{"compound": "RhSi3P3", "space_group": "P1", "method": "HSE06", "calculated electronic band gap [eV]": 1.29}
{"compound": "PrAs", "space_group": "Fm-3m", "method": "HSE06", "remark": "4f levels left out", "calculated electronic band gap [eV]": 0.00}
{"compound": "ordered Sr0.25Ca0.75O", "space_group": "#221", "method": "vdW-DF-C09", "calculated electronic band gap [eV]": 3.27}
{"compound": "As3 Ta1", "space_group": "#12", "method": "r²SCAN", "calculated electronic band gap [eV]": 0.00}
{"compound": "Ag1 Cu6 Pt1", "space_group": "#123", "method": "rev-vdW-DF2", "calculated electronic band gap [eV]": 0.00}
{"compound": "O2 Si1", "space_group": "#12", "method": "HSE06", "calculated electronic band gap [eV]": 7.53, "measured": "O2 Si1 (phase not stated): band gap = 8.95 eV"}
{"compound": "Rb3CeBi2S6", "space_group": "C2/m", "method": "HSE06", "calculated electronic band gap [eV]": 2.92}
{"compound": "Ga4 O24 Pb1 Sc11", "space_group": "#1", "method": "HSE06", "calculated electronic band gap [eV]": 2.00}
{"compound": "Br3 Mo1", "space_group": "#59", "method": "r2SCAN+U+rVV10", "calculated electronic band gap [eV]": 3.14}
{"compound": "Hf1 N3 Nb1 Zr1", "space_group": "#156", "system": "biaxially strained by -2.25% in the (0001) plane", "method": "r2SCAN+SOC", "calculated electronic band gap [eV]": 0.00}
{"compound": "Al5 Cd2 Li1 Te10", "space_group": "#5", "method": "HSE06", "calculated electronic band gap [eV]": 2.58}
{"compound": "Ga3 In1 S5", "space_group": "#4", "method": "TASK", "calculated electronic band gap [eV]": 2.47}
{"compound": "H6 Pt1 Ra2", "space_group": "#64", "method": "HSE06", "calculated electronic band gap [eV]": 2.99}
{"compound": "InAl4N5", "space_group": "Imm2", "method": "HSE06", "calculated electronic band gap [eV]": 3.42, "measured": "Al0.8In0.2N (alloy, P63mc): band gap = 4.24 eV (film, along c, 300 K, spectroscopic ellipsometry)"}
{"compound": "Cu2 S1 Te2", "space_group": "#12", "system": "biaxially strained by +1.5% in the (001) plane", "method": "PBEsol", "calculated electronic band gap [eV]": 0.00}
{"compound": "Li2 Mn1 O8 S2", "space_group": "#14", "method": "HSE06", "calculated electronic band gap [eV]": 6.37}